Q: What does r2SCAN meta-GGA give for Ag2PbGeS2Se2 (C2, #5) (remark: without LO-TO splitting)?
A: The highest-frequency Γ mode without LO–TO splitting is 371 cm-1.

Task: estimate the HSE06 hybrid DFT result for Sb2O2Se (I4/mmm, #139) (remark: without LO-TO splitting).
Answer: highest-frequency Γ mode without LO–TO splitting 429 cm-1

Q: What does PET-OMAD-S (machine-learned potential) give for ordered Ga0.75Al0.25P0.25Sb0.75 (Pmm2, #25) (remark: without LO-TO splitting)?
A: The highest-frequency Γ mode without LO–TO splitting is 370 cm-1.

Q: What does r2SCAN+rVV10 give for AgSc5Se8 (F-43m, #216) (remark: without LO-TO splitting)?
A: The highest-frequency Γ mode without LO–TO splitting is 303 cm-1.

Q: What does DFT (PBEsol) give for Sc3Cu4Si2 (P-62m, #189) (remark: without LO-TO splitting)?
A: The highest-frequency Γ mode without LO–TO splitting is 371 cm-1.

Q: What does DFT (PBEsol) give for MgTiIrPt (I-4m2, #119) (remark: without LO-TO splitting)?
A: The highest-frequency Γ mode without LO–TO splitting is 351 cm-1.

Q: What does r2SCAN meta-GGA give for TiNbAu (P4/nmm, #129) (remark: without LO-TO splitting)?
A: The highest-frequency Γ mode without LO–TO splitting is 247 cm-1.

Task: estimate the DFT-LDA result for B1 zinc monoselenide ((001) in-plane biaxial strain of +1%) (remark: without LO-TO splitting).
Answer: highest-frequency Γ mode without LO–TO splitting 110 cm-1
As measured, unstrained ZnSe (zinc blende, F-43m) has a highest zone-centre phonon of 205 cm⁻¹ (powder, 300 K, Raman scattering).

Q: What does r2SCAN meta-GGA give for Ca3WO6 (P21/c) (remark: without LO-TO splitting)?
A: The highest-frequency Γ mode without LO–TO splitting is 812 cm-1.
Measurements on Ca3WO6 (P21/c) find a highest zone-centre phonon of 811 cm⁻¹ (powder, Raman).

Q: What does DFT (PBEsol) give for YSc2In2N5 (Cm, #8) ((001) in-plane biaxial strain of +1.5%) (remark: without LO-TO splitting)?
A: The highest-frequency Γ mode without LO–TO splitting is 591 cm-1.

Task: estimate the EAM (force field) result for Fe2Co3Pt4 (C2/m, #12) (remark: without LO-TO splitting).
Answer: highest-frequency Γ mode without LO–TO splitting 247 cm-1

Task: estimate the PET-OMat-S (machine-learned potential) result for NbPd2 (Immm, #71) (remark: without LO-TO splitting).
Answer: highest-frequency Γ mode without LO–TO splitting 186 cm-1